Simulation summary

| crystal | symmetry | case | method | remark | result | measured |
|---|---|---|---|---|---|---|
| Mg3BN3 | P63/mmc | +1.5% biaxial strain in the (0001) plane | rev-vdW-DF2 | - | calculated band gap 1.0 eV | - |
| BeO | P42/mnm | - | DFT (LDA) | - | volume 7 Å³/atom | volume 6.97 Å³/atom (diffraction) |
| Zn9GaAl2 | P4/mmm, no. 123 | - | DFT-r2SCAN | - | electrons per atom (filled shells, Zn 3d) 10; band centre from the Fermi level (filled shells, Zn 3d) -7.92 eV; electrons per atom (filled shells, Ga 4s) 1.7; band centre from the Fermi level (filled shells, Ga 4s) -6.54 eV; electrons per atom (filled shells, Ga 4p) 3.3; band centre from the Fermi level (filled shells, Ga 4p) -4.05 eV | - |
| LaNiIn(20-21) surface | P-62m, no. 189 | NSP calculation | DFT-r2SCAN | - | surface energy 1.0 J/m2 | - |
| β-YF3 | - | neutral vacancy on the Y sublattice, in the yttrium-rich limit | DFT-r2SCAN | - | unrelaxed formation energy 22.04 eV; change of net moment 3 μB | - |
| ZnInGaO4 | R3m, no. 160 | W on the Zn site | DFT-HSE06 | - | emission width at 300 K (hole capture at charge +3) 0.74 eV | - |
| CsEuP4O12 | P21/c | - | DFT-r2SCAN | - | energy above hull 0.0 meV/atom; cohesive energy 5.37 eV/atom; density 3.96 g/cm³ | - |
| In2Se2S | I41md | Se on In's site | r2SCAN+rVV10 with HSE06 band edges | further charges may be stable | emission width at 300 K (electron capture at charge 0) 0.48 eV | - |
| MoRu5Si4 | P4/mmm, no. 123 | - | AM05 | - | energy of formation -0.6 eV/atom | - |
| Rb2TlPO4 | Imm2, no. 44 | - | DFT-r2SCAN | without LO-TO splitting | top optical phonon 1017 cm-1 | - |
| Hf3Zr2Bi2 | C2/m | - | DFT-r2SCAN | - | resistivity times mean free path along worst axis 31.3 ×10⁻¹⁶ Ω m² | - |
| ScTiCo | P-62m | - | DFT-r2SCAN | - | permittivity at 633 nm (ε1) 7.5; permittivity at 633 nm (ε2) 19 | - |
| Y4Te3S4 | C2/m, no. 12 | [100]–[010] shear strain: +3.6% | BLYP | - | calculated smallest direct gap 1.509 eV | - |
| Tl2Ni3Se4 | Fmmm, no. 69 | 300 K | DFT-r2SCAN | - | lattice thermal conductivity (a) 0.85 W/(m K); lattice thermal conductivity (b) 0.85 W/(m K); lattice thermal conductivity (c) 0.17 W/(m K) | - |
| C16H12Cl4CuN2O5 | P-1, no. 2 | - | r2SCAN+rVV10 | - | energy of formation -0.3 eV/atom | - |
| Ca2ZnP2 | Cmc21, no. 36 | - | DFT-r2SCAN | - | electrons per atom (filled shells, Zn 3d) 10; band centre from the valence band top (filled shells, Zn 3d) -7.08 eV; electrons per atom (filled shells, P 3p) 4.9; band centre from the valence band top (filled shells, P 3p) -1.98 eV | - |
| TiTa | P4/mmm, no. 123 | - | DFT-PBEsol | - | volume 17 Å³/atom | - |
| MgTaRuIr | F-43m, no. 216 | - | DFT-r2SCAN | - | bulk over shear modulus 1.75; longitudinal sound speed 5.48 km/s; transverse sound speed 3.12 km/s; mean sound speed 3.47 km/s; Debye temperature 418 K; minimum lattice thermal conductivity 1.1 W/(m K) | - |
| CaPdS2O | Cmcm, no. 63 | in the unit cell of SrPdS2O | r2SCAN+D3(BJ)-ATM | - | calculated band gap 0.0 eV | - |
| RuNbO4 | I41md, no. 109 | - | DFT-r2SCAN | - | log moment slope with log volume 0.13; hydrostatic bulk modulus 251 GPa | - |
| YGaO3 | C2/c, no. 15 | - | DFT-r2SCAN | - | isochoric specific heat at 298 K 0.466 J/(g K) | - |
| SrNb2V2O11 | R-3m | - | DFT-r2SCAN | - | energy above hull 5 meV/atom; cohesive energy 6.32 eV/atom; density 3.82 g/cm³ | - |
| RhGeTe3 | R-3, no. 148 | As on the Te site, in the growth limit that most favours this defect | r2SCAN+rVV10 with HSE06 band edges | - | formation energy with Fermi level in mid gap 0.89 eV | - |
| HfSnVS6 | P312, no. 149 | - | r2SCAN+D3(BJ) | - | energy of formation -1.1 eV/atom | - |